| compound | space group | system | observed | theory | remark | result |
|---|---|---|---|---|---|---|
| monoclinic gallium zirconium bromide (GaZrBr₇) | Pc | - | - | r2SCAN+rVV10 shifted to the HSE06 gap | - | refractive index n for 589 nm light polarised at 25° to the c axis 1.93; n(589 nm) at 25° from the a axis 1.97; n_b(589 nm) 2.00 |
| triclinic NiRu₄Ir₇ intermetallic | P1̄ | - | - | r²SCAN | - | density of states at the Fermi energy 0.96 per eV per atom |
| tetragonal ordered Hf₀.₇₅Zr₀.₂₅O₂ | P4̄m2 | - | - | GGA-PBEsol | without LO-TO splitting | maximum zone-center phonon frequency (no LO-TO splitting) 669 cm-1 |
| trigonal GaGeAsS | P3m1 | temp. 600 K | - | r2SCAN+rVV10 | - | median velocity of phonons carrying heat along the worst-conducting direction 1.1 km s⁻¹; median phonon lifetime (heat-carrying modes, minimum-κ direction) 48 ps |
| hexagonal LuPtIn intermetallic | P6̄2m | - | - | r²SCAN | - | density ρ 12.93 g/cm3; signed distance to the hull of all other phases (positive above) -59 meV atom⁻¹; energy of cohesion 5.22 eV atom⁻¹; density of states at the Fermi level 0.67 per eV per atom |
| tetragonal titanium palladium antimonide (Ti₂PdSb₃) | P4̄m2 | - | - | r²SCAN | - | minimum optical phonon frequency ω_min at the Γ point (imaginary modes negative) 60.70 cm-1 |
| HfZrO₄(001) [P1̄] [baddeleyite (001)] on SrO(100) [Fm3̄m] | - | - | - | r2SCAN+rVV10 | - | work of separation (WoS) 1.63 J m⁻²; shortest interatomic distance across the interface 2.12 Å; interface dipole Δ 2.98 eV |
| BaMo3(BO3)4 | C2 | - | - | r2SCAN+U | - | Néel point 39 K; mean-field estimate of the ordering temperature 81 K; Curie-Weiss temperature θ_CW -46 K; spin-wave bandwidth 19 meV; largest spin-wave velocity 5.8 km s⁻¹; minimum magnon velocity v_min 2.5 km s⁻¹ |
| orthorhombic ScFeIr intermetallic | Imma | - | - | r²SCAN | - | G 77.8 GPa; modulus of elasticity in tension 203 GPa; Poisson's ratio 0.30; density ρ 10.4 g/cm3; bulk modulus 171 GPa; universal anisotropy index (5G_V/G_R + K_V/K_R − 6) 0.50 |
| cubic barium silver nitride (Ba₆Ag₁₆N) | Im3̄m | - | - | r²SCAN | - | barium electric field gradient (V_zz) -7.49 ×10²¹ V/m²; quadrupole asymmetry parameter for barium 0.00; unsigned quadrupole coupling constant (QCC) of Ba 42.8 MHz; highest-frequency Ba NQR line 21.4 MHz; nitrogen electric field gradient (V_zz) 0.00 ×10²¹ V/m² |
| CaCu5-type SrPt₅ | - | (101̄0) in-plane biaxial strain of +2.4% | unstrained SrPt5 (P6/mmm): volume = 18.35 Å³/atom (diffraction) | GGA-PBEsol | - | average volume per atom 19 Å³ per atom |
| monoclinic Tl₂SnF₂Cl₄ | C2/m | mercury incorporated on the thallium sublattice, substituted fraction x = 1/8 | - | PBEsol0 | - | calculated ε(lowest unoccupied) − ε(highest occupied) 1.888 eV; total spin moment m_s of the cell 1 μ_B; largest on-site spin moment 0.489 μ_B |
| monoclinic bismuth sulfide (Bi₂S₃) | P2₁/c | - | Bi2S3 (Pnma): cohesive energy = 1393.7 kJ/mol (298 K, standard enthalpy of atomisation); Bi2S3 (bismuthinite, Pnma): density = 6.8 g/cm³ | r2SCAN+rVV10 | - | density ρ 6.68 g/cm3; signed distance to the hull of all other phases (positive above) 98 meV atom⁻¹; energy of cohesion 3.22 eV atom⁻¹ |
| hexagonal WRh₃ intermetallic | P6₃/mmc | (101̄1) face, outermost layer WRh, subsurface 2 Rh | - | r²SCAN | - | work function 4.6 eV |
| monoclinic potassium calcium neptunium oxide (K₃Ca₂NpO₆) | C2/m | - | - | r2SCAN+U | - | convex hull distance ΔE_hull 0.0 meV atom⁻¹; density ρ 4.58 g/cm3 |
| orthorhombic VWRhPt intermetallic | Pmmm | sheared by +3% between the [100] and [001] axes | - | GGA-PBEsol | - | minimum optical phonon frequency ω_min at the Γ point (imaginary modes negative) 109.2 cm-1 |
| tetragonal BaZrPt intermetallic | P4/nmm | - | - | r²SCAN | - | number of electrons in occupied 5p states per Ba atom 6.0; occupied Ba 5p band center relative to the Fermi level -14.05 eV; number of electrons in occupied 4d states per Zr atom 3.2; occupied Zr 4d band center relative to the Fermi level -2.19 eV; number of electrons in occupied 5d states per Pt atom 9.0; occupied Pt 5d band center relative to the Fermi level -3.83 eV |
| monoclinic gadolinium nickel oxide (GdNi₂O₄) | C2/c | - | - | r2SCAN+U | - | hole effective mass along [010] 6.5 m₀; hole effective mass at 3 degrees from the direction perpendicular to the ab plane 8.6 m₀; hole band mass in a direction inclined at 3° to [100] 18 m₀ |
| monoclinic La₄AsSeS₂ | P2/m | - | - | r2SCAN+rVV10 | - | minimum La–S interatomic distance 2.94 Å; minimum La–As interatomic distance 3.02 Å; minimum La–Se interatomic distance 3.06 Å |
| spinel Mg₂GeO₄ | - | - | - | r²SCAN | - | frequency of the strongest IR mode 404 cm-1; integrated molar absorption coefficient of the strongest IR band 2412 km/mol; total IR intensity 4270 km/mol; highest polar LO phonon frequency 807 cm-1 |
| ZnGeSe2 | P3m1 | - | - | r2SCAN + SOC | - | undoped electrical conductivity over relaxation time along the a axis at 600 K 5.6e-05 ×10¹⁸ per Ω m s; undoped electrical conductivity over relaxation time along the a axis at 900 K 0.0066 ×10¹⁸ per Ω m s; σ_c/τ (undoped, 600 K) 1.9e-05 ×10¹⁸ per Ω m s; σ_c/τ (undoped, 900 K) 0.0030 ×10¹⁸ per Ω m s |
| orthorhombic barium palladium oxide (Ba₂PdO₃) | Immm | - | - | r2SCAN + SOC | The undoped crystal's own electrons and holes change the coefficient by 10 μV/K or more up to 10¹⁸ per cm³ at 300 K, up to 10²⁰ at 600 K and up to 10²⁰ at 900 K, and the second set's often at heavier doping and lower temperature too. Those values, of which some even have their sign reversed, hang on the gap, and on giving electrons and holes the same relaxation time. r2SCAN usually makes a gap too narrow. HSE06 gives these bands a gap of 1.70 eV | equilibrium electron-hole pair density of the undoped crystal at 300 K 2.5e+17 per cm³; equilibrium electron-hole pair density of the undoped crystal at 600 K 1.2e+19 per cm³; equilibrium electron-hole pair density of the undoped crystal at 900 K 5.6e+19 per cm³ |
| SrPdZn2 | Cmcm | - | - | r²SCAN | - | plasma frequency 4.69 eV; root-mean-square Fermi velocity 5.84 ×10⁵ m/s; interconnect figure of merit ρλ 15.1 ×10⁻¹⁶ Ω m²; lowest free-carrier plasma energy 3.38 eV; ω_p,max 5.32 eV; figure of merit ρλ along the optimal transport axis 11.8 ×10⁻¹⁶ Ω m² |
| cubic YHfRhIr intermetallic | F4̄3m | - | - | r²SCAN | - | yttrium 4d density of states at the Fermi energy per eV per yttrium atom 0.34; hafnium 5d density of states at the Fermi energy per eV per hafnium atom 0.62; rhodium 4d density of states at the Fermi energy per eV per rhodium atom 0.62; iridium 5d density of states at the Fermi energy per eV per iridium atom 0.40 |
| Na3NdHo2Se6 | C2/m | - | - | HSE | 4f levels left out | calculated band gap E_g 2.6 eV |
| tetragonal HfSiO₄ | I4₁/amd | - | - | r²SCAN | - | electron band mass 2.40 m₀ |
| orthorhombic La₃Mn₄Sn₄ intermetallic | Immm | u: 6.0, double counting: following, bands: r2scan, kelvin: 600 | - | r2SCAN+DMFT at 600 K with U = 6 eV, paramagnetic, with an assumed rate for phonons | - | DMFT resistivity in the paramagnetic state at 600 K 239 μΩ·cm; Seebeck coefficient S of the paramagnetic phase at T = 600 K from DMFT 5.8 μV/K |
| tetragonal calcium vanadium oxide (CaV₄O₉) | P4/n | - | - | r2SCAN+U | the magnetic order is undecided | maximum local magnetic moment 0.70 μ_B; magnetization 0.00 T; lowest energy among non-FM spin configurations, referenced to FM -3 meV per magnetic atom |
| orthorhombic Zr₂Co intermetallic | Pnma | - | - | r²SCAN | - | cobalt electric field gradient (V_zz) 3.37 ×10²¹ V/m²; quadrupole asymmetry parameter for cobalt 0.49; unsigned quadrupole coupling constant (QCC) of Co 34.3 MHz; highest-frequency Co NQR line 7.15 MHz |
| TlInMo2O8 | Pnma | - | - | r²SCAN | - | number of electrons in occupied 6s states per Tl atom 1.9; occupied Tl 6s band centre relative to the VBM -1.80 eV; number of electrons in occupied 6p states per Tl atom 0.4; occupied Tl 6p band centre relative to the VBM -2.26 eV; number of electrons in occupied 5s states per In atom 0.5; occupied In 5s band centre relative to the VBM -5.37 eV |
| β-Ga1.75In0.25O3/β-Ga1.5In0.5O3, (010) orientation, at the in-plane lattice constant of β-Ga1.5In0.5O3 | - | - | - | a dielectric-dependent hybrid + SOC | - | electron barrier from β-Ga1.75In0.25O3 into β-Ga1.5In0.5O3 -0.173 eV; calculated bandgap of β-Ga1.75In0.25O3 4.590 eV; calculated bandgap of β-Ga1.5In0.5O3 4.401 eV |
| amorphous Sn53In47 oxide | - | - | - | r2SCAN+rVV10 | a learned potential made the glass | density ρ 6.72 g/cm3 |